First-principles data

LiF / r2SCAN0 / cell length a 3.957 angstrom; vs observed: a = 4.027 Å (NaCl structure, 299 K)
TaSSe, sheet / r2SCAN meta-GGA / cell length a 3.405 angstrom / average nearest-neighbour interatomic distance 2.515 angstrom / thickness d from the bottommost to the topmost atom 3.203 angstrom / smallest first-neighbour distance of selenium 2.603 angstrom / maximum first-shell Se–neighbour separation r_max 2.603 angstrom
Tl2O3 (space group Ia-3) / HSEsol / cell length a 10.447 angstrom; vs observed: a = 10.59 Å (D5_3 (bixbyite type), diffraction)
In2Ga4Te5Se (space group Cm), -3% biaxial strain in the (010) plane / HSE06+D3 / cell length a 17.33 angstrom / unit-cell edge length b 4.154 angstrom / unit-cell parameter c 10.35 angstrom / volumetric mass density 5.633 g/cc / average nearest-neighbour interatomic distance 2.588 angstrom / smallest first-neighbour distance of selenium 2.435 angstrom
La2PoH4 (space group R-3m), Po-site Sb, 1 in 4 / r2SCAN meta-GGA / cell length a 4.111 angstrom / unit-cell parameter c 24.62 angstrom / average distance from the dopant site to its 14 nearest neighbors 3.420 angstrom / per-atom volume change ΔV/V0 -0.620 %
Sb2Te5 (space group C2/m) / rVV10 (remark: doubtful) / cell length a 15.14 angstrom
K2SeI4 (space group I4/mmm) / r2SCAN meta-GGA / cell length a 8.161 angstrom / unit-cell parameter c 9.176 angstrom / volumetric mass density 3.612 g/cc / average nearest-neighbour interatomic distance 3.070 angstrom
NaBaZrNbO6 (space group F-43m) / r2SCAN meta-GGA / cell length a 8.177 angstrom
ZnCd2C3N6 (space group C2/m), +1% biaxial strain in the (010) plane / r2SCAN meta-GGA / cell length a 6.026 angstrom / unit-cell edge length b 10.23 angstrom / unit-cell parameter c 5.226 angstrom / volumetric mass density 4.578 g/cc / average nearest-neighbour interatomic distance 1.499 angstrom / smallest first-neighbour distance of cadmium 2.364 angstrom
InVO4 (space group Cmcm) / HSE06+D3 / cell length a 5.709 angstrom / unit-cell edge length b 8.416 angstrom / unit-cell parameter c 6.592 angstrom; vs observed: a = 5.733, b = 8.501, c = 6.559 Å (powder XRD, on the paper's own axes)
Cu2GeS3 (space group Imm2), at 2.5 GPa / r2SCAN meta-GGA / cell length a 3.706 angstrom / unit-cell edge length b 11.00 angstrom / unit-cell parameter c 5.231 angstrom / volumetric mass density 4.608 g/cc / average nearest-neighbour interatomic distance 2.227 angstrom / smallest first-neighbour distance of sulfur 2.195 angstrom; vs observed: Cu2GeS3 (diamond type) at ambient pressure: density = 4.36 g/cm³
La3FeInS7 (space group P63) / GGA-PBEsol (remark: not the ground state) / cell length a 10.01 angstrom / unit-cell parameter c 6.247 angstrom / volumetric mass density 4.973 g/cc / average nearest-neighbour interatomic distance 2.540 angstrom; vs observed: a = 10.128, c = 6.286 Å (173 K, X-ray diffraction)